Computed values

Calculations on LaPd4Au intermetallic (space group Cmmm, orthorhombic) (at the lattice parameters of LaPd4Cu) with HSE06 yield a calculated band-gap energy of 0.00 eV.
With r²SCAN, we obtain for E-phase TiNiSi a density of states within about 0.4 eV of the Fermi energy of 0.475 states/eV per atom.
With r2SCAN+U, we obtain for strontium titanium oxide (Sr16Ti12O39) (space group P1, triclinic) (remark: metallic, and in good metals electrons carry most of the heat) a B/G ratio of 1.70, a longitudinal sound velocity of 7.27 km s⁻¹, a speed of sound (transverse waves) of 4.18 km s⁻¹, a vm of 4.64 km s⁻¹, a TD of 589 K and an amorphous limit of the lattice thermal conductivity of 1.6 W m-1 K-1.
With r²SCAN, we obtain for interstitial N (N_i) diffusion in indium gallium zinc oxide (space group P2/m, monoclinic) (ordered crystalline, 1- charge state) a migration energy (Em) parallel to [0 1 0] of 1.14 eV, an upper bound to the energy barrier for 2D migration in the (0 0 1) plane of 1.48 eV and an Em (3D, upper bound) of 2.47 eV.
With HSE06, we obtain for barium plutonium osmium oxide (Ba2PuOsO6) (space group Fm-3m, cubic) a calculated band-gap energy of 0.23 eV.
Calculations on HfPtGa intermetallic (space group P-6m2, hexagonal) with PET-OMAD-S (machine-learned potential) (remark: without LO-TO splitting) yield a highest Γ-point phonon frequency of 228 1/cm.
With r²SCAN, we obtain for PdPt9Sb2 (space group P4/mmm) a C_abs/V of a small sphere in water (400–700 nm) of 11 μm²/μm³ and a C_abs/V of a small sphere in water (700–1350 nm) of 2.8 μm²/μm³.
With r²SCAN, we obtain for Pb2ZrTiO6 (space group P4mm) (remark: has imaginary modes) an ion-clamped dielectric constant of 5.91, a refraction index of 2.43, a birefringence magnitude of 0.065, a reflectance in the transparent region below the gap of 0.174, an electronic polarizability αe of 20.3 Å³ per formula unit and a maximum polar LO phonon wavenumber of 830 1/cm. As measured, PbZr0.5Ti0.5O3 (alloy, P4mm) has a refractive index of 2.54 (film, ellipsometry at 633 nm). As measured, PbZr0.5Ti0.5O3 (perovskite, P4mm) has an electronic permittivity of 5.64 (film, spectroscopic ellipsometry).
With PET-OMat-S (machine-learned potential), we obtain for YAg intermetallic (space group Cmcm, orthorhombic) (remark: without LO-TO splitting) a highest Γ-point phonon frequency of 138 1/cm.
Calculations on the Mg–Be complex (Mg_C–Be_C) in cubic diamond (carbon) with r²SCAN yield an E(+1/0) - E_VBM of 0.10 eV, an E(0/-1) - E_VBM of 1.82 eV and an E(-1/-2) - E_VBM of 2.73 eV.
Calculations on ordered BaMg0.2Zn0.8 (space group P4/mmm, tetragonal) with r²SCAN yield a bulk modulus of 21 GPa.
Calculations on sodium beryllium arsenide (NaBeAs) (space group P63/mmc, hexagonal) with GW (G0W0 from r2SCAN) yield a calculated band-gap energy of 2.45 eV.
With r2SCAN with HSE06's shift, we obtain for amorphous As47Te31Se22 (remark: a learned potential made the glass; this method failed a lab check: Tauc gap, between like materials) a calculated Tauc gap of 0.960 eV.
Calculations on Na3MoO3N (space group Pmn21) with r²SCAN yield a dE_g/dP of 84.9 meV/GPa, a calculated V(dE_g/dV) of -3.67 eV, a calculated volume deformation potential of the minimum direct band gap of -1.31 eV and an incompressibility K of 43.3 GPa.
Calculations on cesium indium iodide (CsInI3) (space group R-3, rhombohedral) (-1.5% equibiaxial strain in (0001)) with r²SCAN yield a mean atomic volume of 45.0 Å^3/atom.
With r2SCAN+rVV10, we obtain for Mg2Cd3TeS4 (space group I-4m2) a formation energy from the elements of -1.05 eV/atom.
Calculations on melilite-type Ba2MnSi2O7 (temperature: 600 K) with r2SCAN+U yield a lattice thermal conductivity κL of 1.5 W m-1 K-1, an isotopically pure κph of 1.5 W m-1 K-1, a lattice thermal conductivity at a grain size of 100 nm of 1.2 W m-1 K-1, a lattice thermal diffusivity (D_lat) of 0.62 mm²/s, a CV of 2.38 MJ/(m³ K) and an anharmonic linewidth/frequency (heat-capacity-weighted, %) of 5.7.
With r2SCAN+rVV10, we obtain for amorphous As50Sb17Te33 (remark: a learned potential made the glass) a harmonic specific heat at 500 K of 0.246 J/(g K) and a harmonic specific heat at 600 K of 0.247 J/(g K).
Calculations on RbPaS3 (space group Pm-3m) with r2SCAN+rVV10 yield a formation energy relative to the convex hull of 0.0 meV atom⁻¹, a cohesive energy Ec of 5.19 eV/atom, a volumetric mass density of 4.77 g/cc and a formation enthalpy with spin-orbit coupling of -1.814 eV/atom.
With MACE-MPA-0 (machine-learned potential), we obtain for V2Fe intermetallic (space group P-3m1, trigonal) a wavenumber of the lowest-lying optical phonon at the Brillouin zone centre (negative if imaginary) of 189.2 1/cm.
With r²SCAN, we obtain for Ta4Rh5Zn intermetallic (space group P4/mmm, tetragonal) (remark: metallic, and in good metals electrons carry most of the heat) a B/G ratio of 2.97, a longitudinal sound velocity of 4.92 km s⁻¹, a speed of sound (transverse waves) of 2.37 km s⁻¹, a vm of 2.67 km s⁻¹, a TD of 321 K and an amorphous limit of the lattice thermal conductivity of 0.88 W m-1 K-1.
With r²SCAN, we obtain for ZnP2 (space group Pna21) an effective LO phonon energy ħω_LO of 32 meV.
Calculations on TiTaZrAl5 intermetallic (space group P4/mmm, tetragonal) with PBEsol yield a wavenumber of the lowest-lying optical phonon at the Brillouin zone centre (negative if imaginary) of 137.2 1/cm, a basal-plane ρe-ph at 300 K of 14.43 uOhm cm, a c-axis ρe-ph at 300 K of 30.14 uOhm cm, a λ of 0.184 and a mean free path of electrons at 300 K of 11.77 nm.
Calculations on Li2SeO3 (space group P-1) with r2SCAN+rVV10 yield an elastic shear modulus of 22.7 GPa, a tensile modulus of 54.9 GPa, a Poisson's ratio ν of 0.21, a volumetric mass density of 3.25 g/cc, an incompressibility K of 24.8 GPa and an A^U of 1.9.
Calculations on calcium bismuth tantalate (space group C2/m, monoclinic) with r²SCAN yield a B/G ratio of 1.56, a longitudinal sound velocity of 4.34 km s⁻¹, a speed of sound (transverse waves) of 2.55 km s⁻¹, a vm of 2.83 km s⁻¹, a TD of 351 K and an amorphous limit of the lattice thermal conductivity of 0.92 W m-1 K-1.
Calculations on CaAuGaAl (space group Amm2) with r²SCAN yield an unscreened plasma energy of the conduction electrons of 4.56 eV, a smallest principal Drude plasma energy ħω_p of 4.05 eV, an energy of the lowest plasmon mode of 13.22 eV, a LSPR quality factor −ε′/ε″ (λ = 633 nm) of 0.04, an absorptance averaged over the solar spectrum in the opaque limit of 41 % and a daylight transmission at 10 nm thickness of 21 %.
With r²SCAN, we obtain for TaVWMo3 intermetallic (space group P21/m, monoclinic) an interband part of Im ε(ω) at a photon energy of 0.5 eV of 60, an interband part of Im ε(ω) at a photon energy of 0.75 eV of 41, an interband part of Im ε(ω) at a photon energy of 1 eV of 37, an interband part of Im ε(ω) at a photon energy of 1.25 eV of 36, an interband part of Im ε(ω) at a photon energy of 1.5 eV of 32 and an interband part of Im ε(ω) at a photon energy of 2 eV of 26.
Calculations on electrons in Cs3AlGe2O7 (space group C2/c) with HSE06 with spin–orbit coupling yield a Seebeck coefficient α for a doping density of 1e+18/cm³ at 600 K of -468 uV/K, a Seebeck coefficient α for a doping density of 1e+19/cm³ at 600 K of -274 uV/K and a Seebeck coefficient α for a doping density of 1e+20/cm³ at 600 K of -107 uV/K.
With r2SCAN+rVV10, we obtain for CuI (100) [F-43m] grown on AuBr (001) [P42/ncm] an interface separation energy of 0.220 J/m², a shortest interatomic distance across the interface of 2.67 angstrom and a dipole potential step across the interface of 1.24 eV.
Calculations on FeNi5Rh4 (space group C2/m) with r2SCAN with spin–orbit coupling yield a MCA constant of 1.00 MJ/m³, a magnetocrystalline anisotropy (MCA) of 0.13 meV per magnetic atom, a μ₀H_K of 2.5 T, a magnetic hardness parameter of 1.11, a theoretical (BH)_max of 204 kJ/m³ and a spin magnetization of 1.01 T.
Calculations on thallium zirconium tungsten oxide (Tl2ZrW3O12) (space group C2, monoclinic) with r²SCAN yield a splitting of the top two valence bands of 0.02 eV.
With r²SCAN, we obtain for PdGe2 (space group Cmce) a formation energy from the elements of -0.15 eV/atom.